First-principles data

With r²SCAN, we obtain for HfMoSi in Pnma, no. 62 a stiffness coefficient c44 of 134 GPa, a stiffness coefficient c55 of 112 GPa and a stiffness coefficient c66 of 147 GPa.

Calculations on Al₄Li₉Sn₅ in P-3m1, no. 164 with r²SCAN yield a N(EF) including spin-orbit coupling of 0.19 per eV per atom.

Calculations on Li₈PbSn₂ in R-3m, no. 166 with r²SCAN yield an average Bader charge of Li of 0.85 e, an average Bader charge of Pb of -2.69 e and an average Bader charge of Sn of -2.05 e.

With r2SCAN with HSE06 band edges, we obtain for oxygen on the nitrogen site (O_N) in Ca₆GaN₅ in P6₃/mcm, no. 193 (4d position, fractional coordinates 1/3, 2/3, 0) a (0/+) donor level above the valence band of 1.60 eV and a (0/+) donor level below the conduction band of 0.03 eV.

Calculations on a sheet of Ge2SbSe3 in P21/m (2 layers) with rVV10 (remark: doubtful) yield a work function φ of 5.22 eV.

Calculations on hole carriers in Bi₄GeSe₇ in P-3m1, no. 164 with HSE06 + SOC yield a Seebeck coefficient S at T = 600 K and doping concentration 1e+19 cm⁻³ of 302 μV K⁻¹, a Seebeck coefficient S at T = 600 K and doping concentration 1e+20 cm⁻³ of 198 μV K⁻¹ and a Seebeck coefficient S at T = 600 K and doping concentration 1e+21 cm⁻³ of 80 μV K⁻¹.

Calculations on Cu₂InLaO₄ in P-3m1, no. 164 with r²SCAN yield a Vzz(La) of 13.2 ×10²¹ V/m², a η of the EFG at La of 0.00, a magnitude of CQ(La) of 65.7 MHz, a maximum lanthanum nuclear quadrupole resonance (NQR) frequency of 14.1 MHz, a Vzz(Cu) of -9.10 ×10²¹ V/m² and a η of the EFG at Cu of 0.00.

With r²SCAN, we obtain for the (30-31) surface plane of D019 InTi₃ in P6₃/mmc, no. 194 an E_surf of 1.86 J m⁻².

Calculations on Al₂HfN₄V in R3m, no. 160 with PBEsol+DMFT yield a maximum long-time d-shell magnetic moment in the paramagnetic phase of 0.491 Bohr magnetons, a max. instantaneous d moment of 1.815 Bohr magnetons and a mass enhancement m*/m of 1.569.

With r2SCAN with HSE06 band edges, we obtain for germanium on the phosphorus site (Ge_P) in Ba₃P₆Si₄ in P2₁/m, no. 11 (Wyckoff 2e, fractional coordinates (0.1, 0.25, 0.41), defect formation energy minimized over allowed chemical potentials) an E_form (EF at midgap) of 0.96 eV.

With r²SCAN, we obtain for Ag₂F₈GeK in P-1, no. 2 a Vzz(Ge) of 3.74 ×10²¹ V/m², a η of the EFG at Ge of 0.39, a magnitude of CQ(Ge) of 17.7 MHz and a maximum germanium nuclear quadrupole resonance (NQR) frequency of 2.92 MHz.

With PBEsol, we obtain for Ir₂MoTi₃ in Cmmm, no. 65 (ε_biax = -1% in the (001) plane) a volume of 14.6 Å³/atom.

Calculations on Fe6Ga2B in P-62m with PBEsol yield an electron-phonon mass enhancement parameter λ of minority-spin carriers of 1.13 and a transport e-ph coupling strength of minority-spin electrons of 1.07.

With r2SCAN+rVV10, we obtain for defect chalcopyrite Al₂HgTe₄ (300 K) a 50% quantile of the κL-weighted phonon frequency distribution for a 100 nm grain size of 30 cm⁻¹ and a 90% quantile of the κL-weighted phonon frequency distribution for a 100 nm grain size of 93 cm⁻¹.

Calculations on In₃NbRh₄ in I4/mmm, no. 139 with r²SCAN yield a shear modulus G of 73.1 GPa, a Young's modulus E of 194 GPa, a transverse contraction ratio of 0.32, a density of 10.8 g/cm^3, a bulk modulus of 183 GPa and an AU of 0.36.

Calculations on chalcopyrite silver aluminum selenide with mTASK yield a computed band gap Eg of 3.04 eV. Measurements on AgAlSe2 (I-42d) find a band gap of 2.7 eV (powder, diffuse reflectance).

Calculations on GaLiN₂Sr in C2/m, no. 12 with r²SCAN yield a B0 of 95 GPa.

With r²SCAN, we obtain for YMnSi in P4/nmm a density of 4.93 g/cm^3, a ΔE vs. competing phases of -15 meV/atom, a cohesive energy Ec of 4.68 eV per atom and an electronic DOS g(EF) of 0.38 per eV per atom.

Calculations on Hf₂Ir₂La in I4/mmm, no. 139 with PBEsol + SOC yield a temperature coefficient of resistivity at 300 K of 0.35 % per K, a 77 K resistivity of 10 μΩ-cm, a 8 nm wire resistivity at 300 K along the best of three axes of 57 μΩ-cm, a current-weighted average electron MFP ⟨ℓ⟩ at 300 K of 3.3 nm, a τ_Drude (300 K) of 8.3 fs and a κe (Wiedemann–Franz, 300 K) of 15 W/mK.

With PBE, we obtain for corundum-type vanadium sesquioxide a lattice parameter a of 4.892 Å and a c-axis length of 14.284 Å. As measured, V2O3 (R-3c) has a = 4.952, c = 14.005 Å (corundum, 298 K).

Calculations on Mn2GeO4 in Imma with r²SCAN yield a formation energy from the elements of -1.91 eV per atom.

Calculations on FLa₂NTe in I-4m2, no. 119 with r²SCAN yield an ordinary refractive index of 2.685 and a nc of 2.549.

Calculations on the neutral zinc vacancy (V_Zn) (site 2 of 2) in MgRh₄Zn₃ in R-3m, no. 166 (32 atoms/cell) with r²SCAN yield an electronic density of states near the Fermi level (within about 0.4 eV) of 0.825 states/eV per atom.

Calculations on fcc lead with vdW-DF3-opt2 yield a shear modulus of a randomly oriented polycrystal of 12.0 GPa, an isotropic Young's modulus of 33.1 GPa, an isotropic Poisson ratio ν of 0.374, an elastic constant C11 of 51.9 GPa, an elastic constant C12 of 39.8 GPa and an elastic constant C13 of 39.8 GPa. Experimentally, it has a shear modulus of 5.39 GPa (298 K), a Young's modulus of 16 GPa, a Poisson's ratio of 0.44 (polycrystal, 295 K), a C11 of 49.66 GPa (fcc, single crystal, 296 K) and a C12 of 39 GPa (fcc).

With r2SCAN+rVV10, we obtain for NbS₅V in P2₁/m, no. 11 a shear modulus G of 29.4 GPa, a Young's modulus E of 70.9 GPa, a transverse contraction ratio of 0.20, a density of 3.82 g/cm^3, a bulk modulus of 34.3 GPa and an AU of 2.0.

With PBE0, we obtain for IrNaTe₂ in P6₃/mmc, no. 194 ((0001) plane strained biaxially by +1.5%, remaining dimensions unchanged) a computed band gap Eg of 1.63 eV.

With HSE06, we obtain for In₆PSb₅ in Pmmm, no. 47 a computed band gap Eg of 0.00 eV.

Calculations on β-CeOPZn (300 K) with r²SCAN yield a phonon frequency below which 50% of the heat is carried of 48 cm⁻¹ and a phonon frequency below which 90% of the heat is carried of 113 cm⁻¹.

With r2SCAN+U, we obtain for InMo₂O₈Y in P-3m1, no. 164 a Vzz(Y) of -4.23 ×10²¹ V/m², a η of the EFG at Y of 0.00, a Vzz(In) of -4.69 ×10²¹ V/m², a η of the EFG at In of 0.00, a magnitude of CQ(In) of 87.6 MHz and a maximum indium nuclear quadrupole resonance (NQR) frequency of 14.6 MHz.

Calculations on holes in BaZrTeO6 in P-31c with HSE06 + SOC yield a Seebeck coefficient S at T = 300 K and doping concentration 1e+18 cm⁻³ of 673 μV K⁻¹, a Seebeck coefficient S at T = 300 K and doping concentration 1e+19 cm⁻³ of 476 μV K⁻¹, a Seebeck coefficient S at T = 300 K and doping concentration 1e+20 cm⁻³ of 286 μV K⁻¹ and a Seebeck coefficient S at T = 300 K and doping concentration 1e+21 cm⁻³ of 117 μV K⁻¹.

Calculations on aluminum on the hafnium site (Al_Hf) in HfNa₂O₇Si₂ in P-1, no. 2 with r2SCAN with HSE06 band edges (remark: further charges may be stable) yield a (-/0) acceptor level above the valence band of 2.03 eV and a (-/0) acceptor level below the conduction band of 4.45 eV.

Calculations on Ba₂Ga₇Zn in P-4m2, no. 115 with r²SCAN yield an average atomic basin volume of barium from Bader analysis of 26.0 Å3, an average atomic basin volume of zinc from Bader analysis of 19.1 Å3 and an average atomic basin volume of gallium from Bader analysis of 21.5 Å3.